Simulation summary

compound	space group	case	functional	remark	result	expt.
tetragonal TlInTe2	I4/mcm	-	r2SCAN+rVV10	-	mass per unit volume 7.27 g cm⁻³; E_hull (compound itself excluded from the hull) -78 meV per atom; cohesion energy 2.98 eV atom⁻¹	-
CsSbS6	P21/c	-	r2SCAN+rVV10	-	average Cs Bader charge 0.84 e; average Sb Bader charge 1.22 e; average S Bader charge -0.34 e	-
In₃Au₃AgPd₂	P6̄2m	-	r²SCAN	-	principal component of the electric field gradient at the palladium site 1.97 ×10²¹ V/m²; η_Q(Pd) 0.00; absolute value of eQV_zz/h at the palladium nucleus 31.4 MHz; highest Pd NQR frequency 9.41 MHz; η_Q(Ag) 0.00	-
PuAuCd₂O₆	C2/m	-	HSE06	-	calculated band gap 2.86 eV	-
C₃₀H₃₀Er₂N₂O₁₆	P1̄	-	r2SCAN+rVV10	-	effective mass of electrons (24° from the normal to the a–c plane) 24 m₀	-
C₁₂H₈Br₂N₂O₂Os	Pc	-	r2SCAN+rVV10	-	formation energy relative to the convex hull 210 meV per atom; cohesion energy 5.32 eV atom⁻¹; mass per unit volume 2.71 g cm⁻³; DFT+SOC formation energy -0.208 eV atom⁻¹	-
MgFeV(P2O7)2	P1	-	r2SCAN+U	-	n(Fe 3d) per atom summed over filled states 5.6; VBM-referenced center of mass of the occupied Fe 3d partial DOS -7.40 eV; n(V 3d) per atom summed over filled states 3.0; VBM-referenced center of mass of the occupied V 3d partial DOS -2.17 eV; n(P 3p) per atom summed over filled states 1.1; VBM-referenced center of mass of the occupied P 3p partial DOS -6.99 eV	-
AlAu₂MgSr	I4̄m2	-	r²SCAN	-	bandwidth of hyperbolic dispersion 0.00 eV; absorptive part ε_2 of the interband dielectric function averaged from 800 to 2500 nm 35	-
F4̄3m BeTe (110) with a Pm3̄m BaZrO₃ (100) overlayer	-	-	r2SCAN+rVV10	-	work of separation (WoS) 0.297 J/m²; minimum atom–atom distance between film and substrate 3.28 Å; interfacial dipole 0.175 eV	-
Mn₂Ag₂MgO₆	R3̄	-	rSCAN	doubtful: it includes the strain energy of another functional's geometry	formation energy from the elements -1.72 eV atom⁻¹	-
P4/nmm ZrSiS(001) on P-3m1 Ge2As2Te5(0001), fit 2	-	-	r2SCAN+rVV10	-	minimum atom–atom distance between film and substrate 3.53 Å; interfacial dipole 0.253 eV	-
CrScI₆	P3̄1m	-	r2SCAN + spin-orbit coupling	-	chromium orbital moment m_orb for S ∥ c 0.067 μB	-
SrPb5Te6	C2/m	at 1.5 GPa	PET-OMAD-S (machine-learned potential)	without LO-TO splitting	ω_max(Γ) 132 cm⁻¹	-
TiPt2Se4Te2	P-3m1	+2% uniaxial strain along [11-20], other dimensions held	r2SCAN+D3(BJ)	-	lowest zone-centre optic mode frequency (negative when imaginary) 24.45 cm⁻¹	-
Ba2AuAs2	C2/m	-	r2SCAN+rVV10	-	formation energy from the elements -1.11 eV atom⁻¹	-
CuAlTe2	I-42d	+0.8% uniaxial strain along [100]	HSE12s	-	calculated band gap 2.33 eV	unstrained CuAlTe2 (I-42d): band gap 2.06 eV
BaSbCl	P2₁/m	-	HSE06	-	calculated band gap with SOC 0.16 eV	-
wolframite-type magnesium wolframate (010)	-	-	r2SCAN+U	-	valence band maximum below the vacuum level 7.31 eV	-
Sr₆ScGaB₆O₁₈ (022̄1)	R3̄	outermost layer O, subsurface O (out of 3 O) and Sr and, on the other side, outermost layer 2 O (out of 3 O), subsurface B	r²SCAN	-	average surface formation energy 1.05 J/m²; average isotropic surface stress (positive = tensile) 0.6 N/m	-
iridium(IV) fluoride	Cmce	-	r2SCAN+rVV10	-	average Ir Bader charge 2.17 e; average F Bader charge -0.54 e	-
Ti₃MgSe₆	P2₁/m	-	r2SCAN+rVV10	-	distance between the nearest titanium and selenium atoms 2.48 Å; distance between the nearest magnesium and selenium atoms 2.64 Å	-
AlCa₃N₃	P2₁/c	-	r²SCAN	-	distance between the nearest aluminum and nitrogen atoms 1.88 Å; distance between the nearest calcium and nitrogen atoms 2.29 Å	-
SrZrP2	R3m	-	r²SCAN	-	calculated band gap 0.00 eV	-
MgBa₂As₂	Ibam	-	r²SCAN	-	electron effective mass 0.37 m₀	-